Computed values

Q: What does OFR2 give for HfTiRuIr (Cmcm)?
A: The crystallographic density D_x is 13.50 g/cm^3 and the N(E_F) is 0.51 per eV per atom.

As measured, C14H24N6Rb2 (P-1) has a volume of 9.30 Å³/atom (150 K, diffraction).
Q: What does r2SCAN+rVV10 give for C14H24N6Rb2 (P-1)?
A: The cell volume per atom is 9 Å³ per atom.